Table 3. First electron affinity of some elements
Element	EA (kJ/mol)
thallium	31
lead	34
bismuth	91
astatine	233
radon	unbound
thorium	59